Calculated properties

According to r2SCAN+U, Cl4O2VW (C2/c, monoclinic) (remark: the magnetic order is undecided) has a largest atomic moment of 1.43 μB, a magnetisation of 0.00 T and a lead of parallel spins over the best other order of -0.9 meV per magnetic atom.

According to r2SCAN+U, V4O7F (Cm) has a largest atomic moment of 1.39 μB, a magnetisation of 0.47 T and a lead of parallel spins over the best other order of 18 meV per magnetic atom.

At the r2SCAN level, CeFe2P2 (I4/mmm, tetragonal) shows a largest atomic moment of 0.89 μB, a magnetisation of 0.05 T, a size of the spin polarisation at Fermi level of 10 % and a lead of parallel spins over the best other order of -1 meV per magnetic atom.

According to r2SCAN, Bi6LiMn6 (P-62m, hexagonal) has a largest atomic moment of 4.14 μB, a magnetisation of 0.93 T, a size of the spin polarisation at Fermi level of 12 % and a lead of parallel spins over the best other order of 77 meV per magnetic atom.

According to r2SCAN, Cr3OsB2 (Cm) has a largest atomic moment of 2.05 μB, a magnetisation of 0.36 T, a size of the spin polarisation at Fermi level of 43 % and a lead of parallel spins over the best other order of -68 meV per magnetic atom.

At the r2SCAN+U level, CoMnF6 (P-1) shows a largest atomic moment of 2.64 μB, a magnetisation of 0.00 T and a lead of parallel spins over the best other order of -3 meV per magnetic atom.

According to HSE06, F3RbV (P6_3/mmc, hexagonal) has a largest atomic moment of 2.21 μB, a magnetisation of 0.00 T and a lead of parallel spins over the best other order of -93 meV per magnetic atom.

According to r2SCAN, Be3Eu4F2Ge3 (R3m, rhombohedral) (remark: the magnetic order is undecided) has a largest atomic moment of 6.77 μB, a magnetisation of 1.42 T, a size of the spin polarisation at Fermi level of 95 % and a lead of parallel spins over the best other order of 1 meV per magnetic atom.

According to r2SCAN, KNi4Se3 (P4/mmm, tetragonal) has a largest atomic moment of 0.07 μB, a magnetisation of 0.03 T and a size of the spin polarisation at Fermi level of 2 %.

According to PBE, MnSc5Si4 (C2/m, monoclinic) has a largest atomic moment of 1.99 μB, a magnetisation of 0.00 T, a size of the spin polarisation at Fermi level of 0.0 % and a lead of parallel spins over the best other order of -36 meV per magnetic atom.

According to r2SCAN, Ba2YTi3O8 (P4/mmm) (remark: the magnetic order is undecided) has a largest atomic moment of 0.19 μB, a magnetisation of 0.01 T, a size of the spin polarisation at Fermi level of 1 % and a lead of parallel spins over the best other order of 1 meV per magnetic atom.

At the r2SCAN level, AsBa2Mn3P3 (Imm2, orthorhombic) shows a largest atomic moment of 3.74 μB, a magnetisation of 0.00 T and a lead of parallel spins over the best other order of -514 meV per magnetic atom.

According to r2SCAN, FeAuAl3 (P3m1) has a largest atomic moment of 1.66 μB, a magnetisation of 0.21 T, a size of the spin polarisation at Fermi level of 40 % and a lead of parallel spins over the best other order of 2 meV per magnetic atom.

According to r2SCAN, Heusler CoGa2Mn (Fm-3m, cubic) has a largest atomic moment of 3.54 μB, a magnetisation of 1.00 T, a size of the spin polarisation at Fermi level of 1 % and a lead of parallel spins over the best other order of 15 meV per magnetic atom. Experimentally, CoGa2Mn (Fm-3m) has a saturation moment per atom of 0.335 μB (5 K, magnetometry).

According to r2SCAN+U, CdNiF4 (P-421m) has a largest atomic moment of 1.76 μB, a magnetisation of 0.00 T and a lead of parallel spins over the best other order of -17.1 meV per magnetic atom.

According to r2SCAN, Co2Mn6N (I4/mmm, tetragonal) has a largest atomic moment of 3.11 μB, a magnetisation of 1.10 T and a size of the spin polarisation at Fermi level of 17 %.